Calculated properties

formula & symmetry & case & method & atomic volume [Å³/atom] & experimental value \\
\hline
KLaTi$_{2}$S$_{6}$ & No. 12 & - & r2SCAN & 28.2 & - \\
tantalum trisulfide & No. 11 & - & r²SCAN+rVV10 & 18.7 & TaS3 (C2/m): volume 19.46 Å³/atom (293 K, diffraction) \\
LiSi$_{4}$C$_{2}$N$_{3}$ & No. 36 & - & r2SCAN & 9.9 & - \\
NaW$_{2}$CN$_{2}$ & No. 194 & - & PBE & 10.9 & - \\
Pt$_{3}$B & No. 8 & - & r2SCAN & 13.6 & - \\
PbZr3Si4O16 & I-42d & - & r²SCAN+rVV10 & 11.0 & - \\
CaMnO$_{2}$ & No. 166 & - & r²SCAN+U & 12.3 & - \\
BaMg2PbSn & P4/nmm & - & r²SCAN+rVV10 & 29.4 & - \\
NbBeGa2 & I4/mmm & - & r2SCAN & 14.2 & - \\
Na2In2Se3S & Cm & - & PBEsol & 23.0 & - \\
potassium lutetium sulfide & No. 166 & - & r²SCAN+rVV10 & 24.4 & volume 24.61 Å³/atom (301 K, diffraction) \\
Cs$_{2}$FeVO$_{5}$ & No. 4 & - & r2SCAN & 20.9 & - \\
IrTeBr & No. 131 & - & r²SCAN+rVV10 & 26.6 & - \\
Li$_{4}$OsO$_{5}$ & No. 2 & - & r2SCAN & 8.6 & - \\
CuFeO(PO$_{4}$) & No. 15 & - & r²SCAN+U & 10.8 & CuFeO(PO4) (Pnma): volume 10.77 Å³/atom (diffraction) \\
Nb$_{4}$TaN$_{5}$ & No. 139 & - & r2SCAN & 10.8 & - \\
BiZrO$_{3}$(IO$_{3}$) & No. 14 & - & r²SCAN+rVV10 & 13.6 & - \\
strontium indate & No. 227 & - & HSE06 & 15.1 & SrIn2O4 (Pnma): volume 13.10 Å³/atom (diffraction) \\
MgZnTi$_{2}$O$_{6}$ & No. 146 & - & r2SCAN & 10.2 & - \\
La2Ni5C3 & P4/mbm & - & r2SCAN & 13.8 & volume 13.98 Å³/atom (diffraction) \\
Rb$_{2}$Na & No. 164 & - & PBEsol & 67.3 & - \\
Chevrel-phase lanthanum molybdenum sulfide & - & - & PBE & 18.8 & - \\
maldonite (Au$_{2}$Bi) & - & external pressure of 2 GPa & PBEsol & 20.6 & Au2Bi (Fd-3m) at ambient pressure: volume 20.87 Å³/atom (diffraction) \\
beryllium & No. 194 & (0001) plane strained biaxially by +0.8% & AM05 & 7.9 & unstrained Be (P63/mmc): volume 8.11 Å³/atom (diffraction) \\